Calculations on Ba2CaUO6 (barium calcium uranium oxide) (P2_1/c, No. 14) (temperature: 300) with hybrid DFT (HSE06) yield a κph at 300 K along the most thermally conductive direction, from the BTE at the HSE06 level of 1.88 W/(m·K), a mean phonon thermal conductivity κph at 300 K for isotopically pure material (Boltzmann transport, HSE06) of 1.77 W/(m·K), a fraction of the scattering of heat-carrying phonons arising from four-phonon (4ph) processes in an HSE06 Boltzmann transport calculation at 300 K of 17.1 %, a phonon mean-free-path at a normalised accumulated thermal conductivity of 0.5 at 300 K (Peierls–Boltzmann equation, HSE06) of 15.4 nm, a κL along a at 300 K (HSE06, BTE) of 1.85 W/(m·K) and a κ_lat along the b axis at 300 K from the phonon Boltzmann equation in HSE06 of 1.80 W/(m·K).
Calculations on intermetallic YPdAu2 (Fmmm, No. 69) with DFT (r2SCAN) yield a 4d-projected local density of states at the Fermi level per eV per yttrium atom of 0.51, a 4d-projected local density of states at the Fermi level per eV per palladium atom of 0.13 and a 5d-projected local density of states at the Fermi level per eV per gold atom of 0.056.
Calculations on holes in Ag2SiSe3 (Cc) with r²SCAN+SOC yield a S at carrier concentration 1e+18 cm⁻³ and T = 300 K of 663 μV/K, a S at carrier concentration 1e+19 cm⁻³ and T = 300 K of 466 μV/K, a S at carrier concentration 1e+20 cm⁻³ and T = 300 K of 273 μV/K and a S at carrier concentration 1e+21 cm⁻³ and T = 300 K of 96 μV/K.
Calculations on C11H11BrN2O2S (P-1, No. 2) with hybrid DFT (HSE06) yield a calculated direct band gap of 3.80 eV and a calculated Eg^SOC of 3.80 eV.
Calculations on a (100)-oriented surface of Nb3Cr3N (niobium chromium nitride) (Fd-3m, No. 227) (half a plane of Cr2N2 termination above 2 Cr) with DFT (r2SCAN) yield a surface energy σ of 2.73 J m-2.
Calculations on LaAg2Sn2 (P4/nmm) with DFT (r2SCAN) yield a Sn 5s electron count per atom (filled states) of 1.5, an occupied Sn 5s band centre relative to EF of -7.48 eV, a Sn 5p electron count per atom (filled states) of 3.0 and an occupied Sn 5p band centre relative to EF of -2.70 eV.
With DFT (r2SCAN), we obtain for intermetallic MgIn5Sn2 (Pbam, No. 55) an electric field gradient Vzz at Mg of 0.40 ×10²¹ V/m², a quadrupole asymmetry parameter for magnesium of 0.07, an unsigned quadrupole coupling constant (QCC) of Mg of 1.93 MHz, a highest nuclear quadrupole resonance frequency of magnesium of 0.578 MHz, an electric field gradient Vzz at Sn of 5.42 ×10²¹ V/m² and a quadrupole asymmetry parameter for tin of 0.74.
Calculations on WHfMo2S8 (P-6m2) with HSE06+D3(BJ) yield a mean atomic volume of 17.6 A^3/atom.
Calculations on RbNa2Mn3(P2O7)2Cl (C2/c) with r²SCAN+U yield a single-crystal elastic constant C44 of 35.4 GPa, a single-crystal elastic constant C55 of 48.1 GPa, a single-crystal elastic constant C66 of 29.2 GPa, a single-crystal elastic constant C15 of -21.9 GPa, a single-crystal elastic constant C25 of -9.7 GPa and a single-crystal elastic constant C35 of -15.8 GPa.
Calculations on intermetallic Mg2Rh2Zn3 (C2/m, No. 12) with DFT (r2SCAN) yield an unscreened plasma energy of the conduction electrons of 4.36 eV, an unscreened plasma energy (minimum over polarisation directions) of 3.74 eV, an energy of the lowest-lying plasmon of 13.14 eV, a plasmonic quality factor −ε1/ε2 at 633 nm of 0.25, a solar-weighted absorptance of an optically thick sample of 42 % and a visible transmittance T_vis at a film thickness of 10 nm of 31 %.
Calculations on CaVO2 (R-3m) with hybrid DFT (HSE06) yield a calculated bandgap of 3.30 eV.
Calculations on loellingite As2Fe with DFT (r2SCAN) yield a B/G of 1.19, a longitudinal elastic wave velocity (vl) of 6.49 km/s, a shear wave velocity of 4.09 km/s, a mean sound speed of 4.50 km/s, a Debye temperature of 543 K and a κL,min of 1.3 W/(m·K). In experiments on it, the Debye temperature is 510 K (single crystal, calorimetric, specific heat).